DFT results

At the GGA-PBEsol level, tetragonal MgH₂ shows a volumetric mass density of 1.456 g/cm³, an avg. NN distance rNN of 1.924 Å, a unit-cell edge length a of 4.469 Å, a c lattice constant of 3.005 Å and an average distance from the H site to its 3 nearest neighbors of 1.938 Å. As measured, it has a density of 1.45 g/cm³ and a = 4.517, c = 3.022 Å (rutile, tetragonal, 300 K, synchrotron powder XRD).

At the r²SCAN level, YCuSb in F-43m shows a volumetric mass density of 6.83 g/cm³, a cohesive energy of the solid of 4.18 eV/atom and a density of states at the Fermi energy of 0.453 per eV per atom.

At the r²SCAN+rVV10 level, MgBeSe₂ in I-42d shows a volumetric mass density of 3.76 g/cm³, an energy relative to competing phases of 53 meV atom⁻¹ and a cohesive energy of the solid of 3.93 eV/atom.

At the r²SCAN level, K₂ZrPd₂ in P4/nmm shows a volumetric mass density of 3.14 g/cm³, a cohesive energy of the solid of 3.37 eV/atom and a density of states at the Fermi energy of 0.587 per eV per atom.

According to r²SCAN, La₂Pt₂Sb in C2/c has a volumetric mass density of 10.81 g/cm³, an energy relative to competing phases of 112 meV atom⁻¹, a cohesive energy of the solid of 5.56 eV/atom and a density of states at the Fermi energy of 0.85 per eV per atom.

At the r²SCAN level, K₂PdPt₂Se₄ in Fmmm shows a volumetric mass density of 6.18 g/cm³, an energy relative to competing phases of 17 meV atom⁻¹ and a cohesive energy of the solid of 3.82 eV/atom.

According to r²SCAN, CrB-type ScGa has a volumetric mass density of 4.78 g/cm³, an energy relative to competing phases of -35 meV atom⁻¹, a cohesive energy of the solid of 4.12 eV/atom and a density of states at the Fermi energy of 0.65 per eV per atom.

According to r²SCAN+U, Ba₂Co₂O₅ in Pba2 has a volumetric mass density of 5.40 g/cm³.

At the PBE+U level, FeAuF₄ in C2/m shows a volumetric mass density of 5.00 g/cm³.

At the r²SCAN+rVV10 level, Ba3Hg2Sb4 in C2/m shows a volumetric mass density of 6.96 g/cm³, an energy relative to competing phases of -15 meV atom⁻¹, a cohesive energy of the solid of 3.05 eV/atom and a density of states at the Fermi energy of 0.12 per eV per atom.

According to r²SCAN+U, CuMnFeO4 in Imma has a volumetric mass density of 5.39 g/cm³, an energy relative to competing phases of 49 meV atom⁻¹ and a density of states at the Fermi energy of 0.16 per eV per atom.

At the r²SCAN+rVV10 level, KNaAs2H4 in I4/mcm shows a volumetric mass density of 2.48 g/cm³, an energy relative to competing phases of 37 meV atom⁻¹ and a cohesive energy of the solid of 2.43 eV/atom.

According to r²SCAN, Sm₂CF₂ in P-3m1 has a volumetric mass density of 7.31 g/cm³ and an energy relative to competing phases of -69 meV atom⁻¹.

At the r²SCAN level, SrZnBi₂ in I4/mmm (no spin) shows a volumetric mass density of 7.90 g/cm³, a cohesive energy of the solid of 2.49 eV/atom and a density of states at the Fermi energy of 0.16 per eV per atom.

According to GGA-PBEsol, MgScB4 in Pmmm has a volumetric mass density of 3.229 g/cm³, an avg. NN distance rNN of 2.010 Å, a mean nearest-neighbour (NN) distance of magnesium for a coordination number of 12 of 2.494 Å and a mean nearest-neighbour (NN) distance of scandium for a coordination number of 12 of 2.504 Å.

According to DFT-LDA, LaPtSn in P63/mmc has a volumetric mass density of 10.85 g/cm³ and a density of states at the Fermi energy of 0.52 per eV per atom.

At the r²SCAN+rVV10 level, Ba₇SrTi₈O₂₄ in R3m shows a volumetric mass density of 5.93 g/cm³, an energy relative to competing phases of 2 meV atom⁻¹ and a cohesive energy of the solid of 6.62 eV/atom.

At the r²SCAN level, CsKYTaO₅ in P4/n shows a volumetric mass density of 5.63 g/cm³ and a cohesive energy of the solid of 6.02 eV/atom.

At the r²SCAN level, Zr₃Ni₃Sb₄ in I-43d shows a volumetric mass density of 8.28 g/cm³, an energy relative to competing phases of 16 meV atom⁻¹ and a cohesive energy of the solid of 4.84 eV/atom.

According to r²SCAN, ZrCo2B2 in I4/mmm has a volumetric mass density of 7.50 g/cm³, an energy relative to competing phases of 25 meV atom⁻¹, a cohesive energy of the solid of 6.12 eV/atom and a density of states at the Fermi energy of 0.34 per eV per atom.

According to r²SCAN+U, NaCaTiOsO₆ in P2₁ has a volumetric mass density of 5.92 g/cm³ and an energy relative to competing phases of -1 meV atom⁻¹.

At the r²SCAN level, LuRu₂In in Fm-3m shows a volumetric mass density of 11.82 g/cm³, a cohesive energy of the solid of 5.07 eV/atom and a density of states at the Fermi energy of 1.22 per eV per atom.

At the r²SCAN level, NaLiTiO₃ in C2/m shows a volumetric mass density of 3.51 g/cm³, an energy relative to competing phases of 5 meV atom⁻¹ and a cohesive energy of the solid of 5.40 eV/atom.

At the r²SCAN level, TiMoAs in P-62m shows a volumetric mass density of 7.82 g/cm³, an energy relative to competing phases of 40 meV atom⁻¹, a cohesive energy of the solid of 5.06 eV/atom and a density of states at the Fermi energy of 0.35 per eV per atom.